Computed values

| Formula | Space group | System | experiment | Theory | Remark | Result |
|---|---|---|---|---|---|---|
| RaCa5Bi4 | #164 | - | - | HSE06 | - | calculated least direct gap 1.27 eV |
| PbHCl | #129 | keeping the PbFCl lattice | - | LDA | - | hole mass (harmonic mean over directions) 0.434 m_e |
| hexagonal cadmium telluride(11-20) | - | 4.7-Å-thick slab | - | PBEsol | doubtful: it includes the strain energy of another functional's geometry | surface energy 0.2 J/m2 |
| sodium pyrosilicate | #1 | - | - | r2SCAN | - | calculated band gap 4.0 eV |
| CsCl-type RuGa | - | 1.5 GPa | RuGa (Pm-3m) at ambient pressure: volume 13.64 Å³/atom (diffraction) | PET-MAD-S 1.6 (machine-learned potential) | - | volume 13 Å³/atom |
| LaTh2SbO4 | P4/mmm | - | - | r2SCAN | - | calculated band gap 0.8 eV |
| La3Sb | #223 | - | - | r2SCAN+rVV10 | - | volume 32 Å³/atom |
| SrRhHgH | #187 | - | - | phonons alone in PBEsol, at 300 K | - | mean free path of electrons at 300 K 16.9 nm |
| BaBrCl | F-43m | - | - | HSE06 | - | calculated band gap 6.3 eV |
| scandium(III) selenide | #148 | - | - | r2SCAN | - | static dielectric constant 22 |
| MgNiSn | #216 | - | - | r2SCAN | - | share of sunlight that a flat surface absorbs 31 %; plasmonic quality −ε1/ε2 at 633 nm 0.77; reflectance at 633 nm 61 %; transmittance of daylight through a film 10 nm thick 44 %; contrast of the reflectance between polarisations at 633 nm 0 points; mean ε2 of the transitions between bands from 800 to 2500 nm 17.3 |
| SrAl2PbO6 | #123 | 12 GPa | - | PBEsol | - | change in volume -6.298 % |
| Ag2V2F15 | #12 | - | - | r2SCAN+U | - | calculated least direct gap 0.25 eV |
| KTl2TaTe4 | I-42m | - | - | r2SCAN+rVV10 | - | magnetic moment 0.0 μB/atom |
| Rb2PtO2 | Immm | - | - | PBE | - | calculated least direct gap 1.54 eV |
| RuVCl6 | #5 | - | - | r2SCAN+U+rVV10 | - | density 3.37 g/cm³ |
| Cs10Ni2O4Te3 | #47 | - | - | PBE | - | magnetic moment 0.0 μB/atom |
| sodium phosphide | #225 | - | Na3P (P63/mmc): volume 23.32 Å³/atom (165 K, diffraction) | r2SCAN+rVV10 | - | volume 20 Å³/atom |
| FeCoB | Ima2 | - | - | PBE | - | largest atomic moment 2.04 μB; magnetisation 1.35 T; size of the spin polarisation at Fermi level 12 %; lead of parallel spins over the best other order 80 meV per magnetic atom |
| Fe2Co2RhIr3 | R3m | - | - | r2SCAN | - | magnetic moment 1.9 μB/atom |
| SnBr2F2 | #139 | - | - | HSE06 | - | calculated band gap 2.8 eV |
| pyr-iron(III) fluoride | - | - | ordered moment 3.32 μB (pyrochlore, for Fe, neutron diffraction); FeF3 (R-3c): saturation magnetisation 0.004 T (300 K, weak net moment of antiferromagnet) | r2SCAN+U+rVV10 | - | largest atomic moment 4.09 μB; magnetisation 0.00 T; lead of parallel spins over the best other order -85 meV per magnetic atom |
| ceria (CeO2) | - | 5 GPa | - | LDA | doubtful | electron effective mass 3.09 m_e |
| HfZr2S6 | #12 | free-standing 2D crystal, thickness 1 layer | - | PBE+D3(BJ) | - | cleavage energy 0.4 J/m2 |